Simulation summary

DFT-PBEsol gives L12 TiAl₃ in Pm-3m a mean linear thermal expansion coefficient at 300 K of 11.61 10⁻⁶/K, a mean Grüneisen parameter at 300 K of 1.617, a heat capacity at constant pressure at 300 K of 90.92 J/(mol K) and an entropy at 298.15 K of 91.36 J/(mol K). Experiment gives TiAl3 (I4/mmm) a linear thermal expansion coefficient of 13.5 10⁻⁶/K. Experiment gives TiAl3 (I4/mmm) a heat capacity of 98.38 J/(mol K) (298 K) and a standard entropy of 94.56 J/(mol K) (298 K).

PET-OMAD-S (machine-learned potential) predicts that cubic RuRh₃ in Pm-3m has a mean linear thermal expansion coefficient at 300 K of 8.327 10⁻⁶/K, a mean Grüneisen parameter at 300 K of 2.479, a heat capacity at constant pressure at 300 K of 95.52 J/(mol K) and an entropy at 298.15 K of 119.96 J/(mol K).

DFT-PBEsol predicts that tetragonal TaAs in I4₁md has a mean linear thermal expansion coefficient at 300 K of 5.933 10⁻⁶/K, a mean Grüneisen parameter at 300 K of 1.503, a heat capacity at constant pressure at 300 K of 46.70 J/(mol K) and an entropy at 298.15 K of 60.66 J/(mol K).

DFT-PBEsol predicts that tetragonal Zr₂CP in P4/mmm has a mean linear thermal expansion coefficient at 300 K of 12.88 10⁻⁶/K, a mean Grüneisen parameter at 300 K of 3.016, a heat capacity at constant pressure at 300 K of 88.24 J/(mol K) and an entropy at 298.15 K of 98.08 J/(mol K).

DFT-r2SCAN gives monoclinic ordered MgSiAs₀.₅P₁.₅ in C2 a mean linear thermal expansion coefficient at 300 K of 3.461 10⁻⁶/K, a mean Grüneisen parameter at 300 K of 0.480, a heat capacity at constant pressure at 300 K of 84.32 J/(mol K) and an entropy at 298.15 K of 93.32 J/(mol K).

DFT-r2SCAN gives chalcopyrite CdGeP₂ in I-42d a mean linear thermal expansion coefficient at 300 K of 5.443 10⁻⁶/K, a mean Grüneisen parameter at 300 K of 0.739, a heat capacity at constant pressure at 300 K of 89.24 J/(mol K) and an entropy at 298.15 K of 119.56 J/(mol K). In experiments on CdGeP2 (I-42d), the linear thermal expansion coefficient is 3.2 10⁻⁶/K (300 K) and the standard entropy is 135.6 J/(mol K).

DFT-r2SCAN gives calcite-type InBO₃ a mean linear thermal expansion coefficient at 300 K of 4.536 10⁻⁶/K, a mean Grüneisen parameter at 300 K of 0.906, a heat capacity at constant pressure at 300 K of 79.70 J/(mol K) and an entropy at 298.15 K of 75.95 J/(mol K).

PET-OMAD-S (machine-learned potential) gives cubic BaSrAlNbO₆ in F-43m a mean linear thermal expansion coefficient at 300 K of 9.084 10⁻⁶/K, a mean Grüneisen parameter at 300 K of 1.708, a heat capacity at constant pressure at 300 K of 200.5 J/(mol K) and an entropy at 298.15 K of 206.6 J/(mol K).

DFT-r2SCAN predicts that hexagonal Sc₃AlB₈ in P6/mmm has a mean linear thermal expansion coefficient at 300 K of 6.574 10⁻⁶/K, a mean Grüneisen parameter at 300 K of 1.411, a heat capacity at constant pressure at 300 K of 193.1 J/(mol K) and an entropy at 298.15 K of 135.0 J/(mol K).

PET-OMAD-S (machine-learned potential) gives monoclinic ordered CuGaSe₀.₅S₁.₅ in C2 a mean linear thermal expansion coefficient at 300 K of 7.760 10⁻⁶/K, a mean Grüneisen parameter at 300 K of 0.923, a heat capacity at constant pressure at 300 K of 91.64 J/(mol K) and an entropy at 298.15 K of 126.76 J/(mol K).

DFT-r2SCAN gives cubic Ga₃BN₄ in P-43m a mean linear thermal expansion coefficient at 300 K of 3.775 10⁻⁶/K, a mean Grüneisen parameter at 300 K of 0.969, a heat capacity at constant pressure at 300 K of 127.36 J/(mol K) and an entropy at 298.15 K of 102.80 J/(mol K).

PET-OMAD-S (machine-learned potential) predicts that rhombohedral ordered MgSn₀.₅Ge₀.₅O₃ in R3 has a mean linear thermal expansion coefficient at 300 K of 8.398 10⁻⁶/K, a mean Grüneisen parameter at 300 K of 1.337, a heat capacity at constant pressure at 300 K of 93.60 J/(mol K) and an entropy at 298.15 K of 78.65 J/(mol K).

DFT-r2SCAN predicts that wurtzite InN has a mean linear thermal expansion coefficient at 300 K of 3.552 10⁻⁶/K, a mean Grüneisen parameter at 300 K of 0.720, a heat capacity at constant pressure at 300 K of 39.04 J/(mol K) and an entropy at 298.15 K of 45.08 J/(mol K). In the lab, it shows a linear thermal expansion coefficient of 3.8 10⁻⁶/K (wurtzite, 298 K), a heat capacity of 41.8 J/(mol K) (wurtzite, 300 K) and a standard entropy of 43.5 J/(mol K) (hexagonal, 298 K).

DFT-r2SCAN predicts that monoclinic ordered Ga₀.₅Al₀.₅As in P2₁/m has a mean linear thermal expansion coefficient at 300 K of 5.976 10⁻⁶/K, a mean Grüneisen parameter at 300 K of 0.756, a heat capacity at constant pressure at 300 K of 45.56 J/(mol K) and an entropy at 298.15 K of 59.70 J/(mol K).

PET-OMAD-S (machine-learned potential) gives monoclinic AlGaO₃ a mean linear thermal expansion coefficient at 300 K of 7.154 10⁻⁶/K, a mean Grüneisen parameter at 300 K of 1.272, a heat capacity at constant pressure at 300 K of 88.35 J/(mol K) and an entropy at 298.15 K of 75.90 J/(mol K).

DFT-r2SCAN gives cubic PtAlSn in F-43m a mean linear thermal expansion coefficient at 300 K of 9.637 10⁻⁶/K, a mean Grüneisen parameter at 300 K of 1.915, a heat capacity at constant pressure at 300 K of 72.54 J/(mol K) and an entropy at 298.15 K of 104.49 J/(mol K).

DFT-PBEsol gives α-AlF₃ a mean linear thermal expansion coefficient at 300 K of 20.14 10⁻⁶/K, a thermal expansion coefficient across the c axis at 300 K of 28.90 10⁻⁶/K, a thermal expansion coefficient along the c axis at 300 K of 2.613 10⁻⁶/K, a mean Grüneisen parameter at 300 K of 0.703, a heat capacity at constant pressure at 300 K of 75.88 J/(mol K) and an entropy at 298.15 K of 68.60 J/(mol K). As measured, it has a heat capacity of 75.122 J/(mol K) (298.15 K) and a standard entropy of 66 J/(mol K) (298 K).

PET-OMAD-S (machine-learned potential) predicts that trigonal Y₂TiAl₉ in P-3m1 has a mean linear thermal expansion coefficient at 300 K of 12.69 10⁻⁶/K, a mean Grüneisen parameter at 300 K of 1.447, a heat capacity at constant pressure at 300 K of 276.2 J/(mol K) and an entropy at 298.15 K of 313.8 J/(mol K).

DFT-r2SCAN gives CaLaPb6 in Fm-3m a mean linear thermal expansion coefficient at 300 K of 20.33 10⁻⁶/K, a mean Grüneisen parameter at 300 K of 2.083, a heat capacity at constant pressure at 300 K of 207.84 J/(mol K) and an entropy at 298.15 K of 437.12 J/(mol K).

DFT-r2SCAN predicts that zinc-blende MgSe in F-43m has a mean linear thermal expansion coefficient at 300 K of 5.494 10⁻⁶/K, a mean Grüneisen parameter at 300 K of 0.573, a heat capacity at constant pressure at 300 K of 45.94 J/(mol K) and an entropy at 298.15 K of 64.06 J/(mol K). In the lab, MgSe (phase not stated) shows a standard entropy of 62.8 J/(mol K) (298 K). In the lab, MgSe (rock salt, Fm-3m) shows a heat capacity of 47.98 J/(mol K) (298 K).

PET-OMAD-S (machine-learned potential) gives cubic RuSn in Pm-3m a mean linear thermal expansion coefficient at 300 K of 10.56 10⁻⁶/K, a mean Grüneisen parameter at 300 K of 2.275, a heat capacity at constant pressure at 300 K of 48.72 J/(mol K) and an entropy at 298.15 K of 69.60 J/(mol K).

DFT-r2SCAN predicts that CaF2-type CoSi₂ has a mean linear thermal expansion coefficient at 300 K of 7.840 10⁻⁶/K, a mean Grüneisen parameter at 300 K of 1.675, a heat capacity at constant pressure at 300 K of 64.26 J/(mol K) and an entropy at 298.15 K of 59.49 J/(mol K). When it is measured, the linear thermal expansion coefficient is 10.04 10⁻⁶/K, the heat capacity is 65.47 J/(mol K) (298.15 K) and the standard entropy is 15.3 cal/(mol K) (CaF2 type, 298 K).

DFT-PBEsol gives half-Heusler MgPtSb in F-43m a mean linear thermal expansion coefficient at 300 K of 11.43 10⁻⁶/K, a mean Grüneisen parameter at 300 K of 1.825, a heat capacity at constant pressure at 300 K of 73.14 J/(mol K) and an entropy at 298.15 K of 108.84 J/(mol K).

DFT (LDA) predicts that B1 ScP has a mean linear thermal expansion coefficient at 300 K of 9.111 10⁻⁶/K, a mean Grüneisen parameter at 300 K of 1.463, a heat capacity at constant pressure at 300 K of 44.40 J/(mol K) and an entropy at 298.15 K of 44.54 J/(mol K).

DFT-PBEsol predicts that antiperovskite La₃AlN has a mean linear thermal expansion coefficient at 300 K of 7.319 10⁻⁶/K, a mean Grüneisen parameter at 300 K of 1.014, a heat capacity at constant pressure at 300 K of 120.30 J/(mol K) and an entropy at 298.15 K of 192.95 J/(mol K).

DFT-PBEsol gives cubic AgIn₂ in Fm-3m a mean linear thermal expansion coefficient at 300 K of 20.75 10⁻⁶/K, a mean Grüneisen parameter at 300 K of 2.045, a heat capacity at constant pressure at 300 K of 76.95 J/(mol K) and an entropy at 298.15 K of 141.33 J/(mol K).

DFT-r2SCAN gives M'-LuTaO₄ a mean linear thermal expansion coefficient at 300 K of 9.700 10⁻⁶/K, a mean Grüneisen parameter at 300 K of 1.476, a heat capacity at constant pressure at 300 K of 114.78 J/(mol K) and an entropy at 298.15 K of 119.64 J/(mol K).

DFT-r2SCAN gives cubic NiIn₂ in Fm-3m a mean linear thermal expansion coefficient at 300 K of 14.16 10⁻⁶/K, a mean Grüneisen parameter at 300 K of 1.894, a heat capacity at constant pressure at 300 K of 74.88 J/(mol K) and an entropy at 298.15 K of 117.66 J/(mol K).

PET-OMAD-S (machine-learned potential) predicts that tetragonal ZrGeO₄ in I4₁/amd has a mean linear thermal expansion coefficient at 300 K of 2.719 10⁻⁶/K, a mean Grüneisen parameter at 300 K of 0.609, a heat capacity at constant pressure at 300 K of 110.58 J/(mol K) and an entropy at 298.15 K of 105.84 J/(mol K).

DFT-PBEsol predicts that wurtzite BP in P63mc has a mean linear thermal expansion coefficient at 300 K of 2.628 10⁻⁶/K, a mean Grüneisen parameter at 300 K of 0.634, a heat capacity at constant pressure at 300 K of 29.42 J/(mol K) and an entropy at 298.15 K of 20.22 J/(mol K). When BP (zinc blende, F-43m) is measured, the linear thermal expansion coefficient is 3.2 10⁻⁶/K (300 K, single-crystal XRD plus neutron powder diffraction). When BP (zincblende, F-43m) is measured, the heat capacity is 30.25 J/(mol K) (298.15 K) and the standard entropy is 26.8 J/(mol K) (298.15 K).

DFT-r2SCAN predicts that rhombohedral V₂MoN₃ in R32 has a mean linear thermal expansion coefficient at 300 K of 4.812 10⁻⁶/K, a mean Grüneisen parameter at 300 K of 1.622, a heat capacity at constant pressure at 300 K of 105.78 J/(mol K) and an entropy at 298.15 K of 74.70 J/(mol K).

DFT-PBEsol predicts that Ti4Pt4SiGe3 in P-43m has a mean linear thermal expansion coefficient at 300 K of 6.810 10⁻⁶/K, a mean Grüneisen parameter at 300 K of 1.577, a heat capacity at constant pressure at 300 K of 277.0 J/(mol K) and an entropy at 298.15 K of 351.1 J/(mol K).